r²SCAN run on zirconium aluminum antimonide Zr2AlSb3 (space group P-4m2) finished: electronic DOS at the Fermi energy = 0.33 per eV per atom
r2SCAN shifted to the HSE06 gap run on Na4Au2AsP (space group Amm2) finished: calculated absorption onset energy minus bandgap = 0.28 eV, direct absorption onset at α = 10 μm⁻¹ = 1.29 eV, maximum theoretical PV efficiency for a 0.5-micrometer-thick absorber (direct absorption only) = 22.2 %
r²SCAN run on Ca2PdSn8 (space group P4/mmm) finished: electronic DOS at the Fermi energy = 0.38 per eV per atom
r²SCAN run on Pr2Cu2O5 (space group Pbam) (remark: 4f levels left out) finished: hull distance = 15 meV/atom, density = 7.41 g/cm3, total moment (4f moments not included) = 0.00 μB per formula unit
r²SCAN run on GeBO3 (space group C2) finished: magnetic moment = 0.00 μ_B/atom
r²SCAN run on intermetallic Zr2WCo3 (space group R-3m) finished: electric field gradient V_zz at Co = -1.64 ×10²¹ V/m², asymmetry parameter η of the Co EFG tensor = 0.40, unsigned quadrupole coupling constant (QCC) of Co = 16.6 MHz, highest zero-field quadrupole resonance frequency of the Co nuclei = 3.50 MHz
SevenNet-l3i5 (machine-learned potential) run on A-type cerium(III) oxide, -3% biaxial strain parallel to (11-20) finished: strain energy = 13.73 meV/atom, average in-plane stress (tensile positive) = -4.810 GPa
r²SCAN run on lanthanum hexaboride (space group Pm-3m) finished: La 5d contribution to N(E_F) in states per eV per La atom = 0.25, La 4f contribution to N(E_F) in states per eV per La atom = 0.15, B 2p contribution to N(E_F) in states per eV per B atom = 0.060
GGA-PBEsol run on intermetallic Hf6Mo3Tl2In (space group Cmmm) finished: heat of formation = -0.16 eV/atom
r2SCAN with spin–orbit coupling run on La5Pb3P (space group P63/mcm) (remark: The undoped crystal's own electrons and holes change the coefficient by 10 μV/K or more up to 10²⁰ per cm³ at 300 K, up to 10²¹ at 600 K and up to 10²¹ at 900 K, and the second set's often at heavier doping and lower temperature too. Those values, of which some even have their sign reversed, hang on the gap, and on giving electrons and holes the same relaxation time. r2SCAN can close a real gap. HSE06 gives these bands no gap) finished: S (undoped, τ ∝ 1/DOS, 300 K) = -8 μV K⁻¹, S (undoped, τ ∝ 1/DOS, 600 K) = 2 μV K⁻¹, S (undoped, τ ∝ 1/DOS, 900 K) = -10 μV K⁻¹
r2SCAN+rVV10 run on Ga(NO2)(NO3)4 (space group C2) finished: volume = 12.2 Å³/atom [lab value: volume = 12.78 Å³/atom (173 K, diffraction)]
r²SCAN run on intermetallic Sr2PdZn7 (space group P-4m2) finished: heat of formation = -0.31 eV/atom
r²SCAN run on ordered Ga0.25Al0.75N (space group Pm), 1s core orbital of nitrogen, reference: TiN, in space group 225 finished: core-level-to-VBM binding energy difference = 394.99 eV, XPS binding energy shift = -2.18 eV, core-level shift in the initial-state approximation = -3.60 eV, BE shift due to core-hole screening = 1.42 eV
r²SCAN run on Mo3Ni3C (space group Fd-3m) finished: d ln μ/d ln V of the magnetic moment μ = 14.3, bulk modulus (K) = 282 GPa
r²SCAN run on intermetallic YMgCo (space group C2/m) finished: average Y Bader charge = 1.37 e, average Mg Bader charge = 0.47 e, average Co Bader charge = -1.83 e
r²SCAN run on calcium zinc silicide Ca3Zn2Si4 (space group C2/m) finished: unscreened intraband plasma energy = 2.72 eV, minimum unscreened plasma energy over polarizations = 1.29 eV, lowest plasmon energy = 13.94 eV, percentage of solar radiation absorbed by an opaque slab = 56 %, VLT (10 nm film) = 29 %, hyperbolic spectral bandwidth Δ(ħω) = 0.14 eV
HSE run on zinc monoantimonide (space group P21/c) finished: calculated direct band gap = 0.54 eV, calculated band-gap energy (incl. SOC) = 0.48 eV, calculated smallest same-k valence-to-conduction gap with SOC = 0.48 eV [lab value: ZnSb (Pbca): band gap = 0.56 eV]
r2SCAN+U run on barium lanthanum tungsten oxide Ba2LaWO6 (space group C2/m) finished: stiffness matrix element C44 = 33.2 GPa, stiffness matrix element C55 = 68.6 GPa, stiffness matrix element C66 = 24.3 GPa, stiffness matrix element C15 = 17.8 GPa, stiffness matrix element C25 = -21.5 GPa, stiffness matrix element C35 = -17.2 GPa
r2SCAN+rVV10 with HSE06 band edges run on alpha-vanadium pentoxide (space group Pmmn), S_O defect, Wyckoff position 4e at (0.25, 0.1, 0.49) (remark: further charges may be stable) finished: 0–0 transition energy for hole capture starting from charge state 0 = 1.72 eV, reorganisation energy λ for hole capture by a centre of charge 0 = 0.78 eV, average vibrational quantum for hole capture by a center of charge 0 = 69 meV, Huang–Rhys factor (lower bound) for hole capture in the 0 charge state = 11.2, classical activation energy for non-radiative capture of a hole by the defect with charge 0 = 0.29 eV, vertical emission energy for radiative hole capture by the 0 state = 0.94 eV
r2SCAN+rVV10 run on lanthanum bismuth sulfide LaBiS (space group I4/mmm) finished: band center ε_6p − E_F of occupied Bi states = -2.57 eV, 3p orbital population per S atom (occupied states) = 4.6, band center ε_3p − E_F of occupied S states = -3.27 eV
HSE run on Cu2HgGe0.6Sn0.4S4 (space group I-42m), configurationally random alloy finished: calculated E_g bowing factor = 0.05 eV
r²SCAN run on intermetallic PdPtAg14 (space group Amm2) finished: Pd 4d contribution to N(E_F) in states per eV per Pd atom = 0.32, Pt 5d contribution to N(E_F) in states per eV per Pt atom = 0.40, Ag 4d contribution to N(E_F) in states per eV per Ag atom = 0.046
r2SCAN with spin–orbit coupling run on scandium iodate (space group R-3), n-type carriers finished: absolute Seebeck coefficient S(T = 600 K) at doping level N = 1e+18 cm⁻³ = -757 μV K⁻¹, absolute Seebeck coefficient S(T = 600 K) at doping level N = 1e+19 cm⁻³ = -559 μV K⁻¹, absolute Seebeck coefficient S(T = 600 K) at doping level N = 1e+20 cm⁻³ = -360 μV K⁻¹, absolute Seebeck coefficient S(T = 600 K) at doping level N = 1e+21 cm⁻³ = -160 μV K⁻¹
r²SCAN run on niobium rhodium silicide Nb2Rh5Si (space group Pbam) finished: interband ε_2 at 0.5 eV = 41, interband ε_2 at 0.75 eV = 36, interband ε_2 at 1 eV = 32, interband ε_2 at 1.25 eV = 32, interband ε_2 at 1.5 eV = 30, interband ε_2 at 2 eV = 29